DFT results

When ZrTi2AgN (space group No. 123) (-1% uniaxial strain along [110]) is calculated with DFT-LDA, the atomic volume is 15 A^3/atom.
When YbPdGe2 (space group No. 71) is calculated with r²SCAN, the atomic volume is 19 A^3/atom.
We ran HSE06+D3(BJ) on WMo3SSe7 (space group P3m1) (at 3 GPa) and found that its atomic volume is 18 A^3/atom.
We ran HSE on ThSi (space group No. 62) and found that its atomic volume is 24 A^3/atom. When it is measured, the volume is 24.08 Å³/atom (diffraction).
When Ca2NiN2 (space group No. 12) is calculated with HSE, the atomic volume is 15 A^3/atom. Experimentally, Ca2NiN2 (I4/mmm) has a volume of 15.56 Å³/atom (297 K, diffraction).
We ran HSE06+D3 on CO2 (space group R-3c) (at 0.5 GPa) and found that its atomic volume is 14 A^3/atom. In the lab, CO2 (Pa-3) at ambient pressure shows a volume of 14.82 Å³/atom (150 K, diffraction).
When CdMnSn (space group No. 129) is calculated with rVV10 (remark: not the ground state), the atomic volume is 21 A^3/atom.
We ran r²SCAN on Ca2Ni7ZnP3 (space group No. 119) and found that its atomic volume is 14 A^3/atom.
We ran r²SCAN on SnRuSe (space group P21/c) and found that its atomic volume is 20 A^3/atom.
When Ba5Mg (space group No. 123) is calculated with r²SCAN, the atomic volume is 59 A^3/atom.
When Na2SrBr2Cl2 (space group No. 12) is calculated with r²SCAN+rVV10, the atomic volume is 29 A^3/atom.
When CdHgSeTe (space group Pm) is calculated with PET-OMat-S (machine-learned potential), the atomic volume is 33 A^3/atom.
When CsGdAuTe3 (space group No. 63) is calculated with r²SCAN+rVV10, the atomic volume is 35 A^3/atom.
We ran r²SCAN on ordered Mg0.5Zn0.5Pt3 (space group No. 225) and found that its atomic volume is 15 A^3/atom.
When CsCdNpS3 (space group No. 63) is calculated with r²SCAN+rVV10, the atomic volume is 29 A^3/atom.
We ran r²SCAN+rVV10 on Cs2KInSb2 (space group No. 72) and found that its atomic volume is 42 A^3/atom.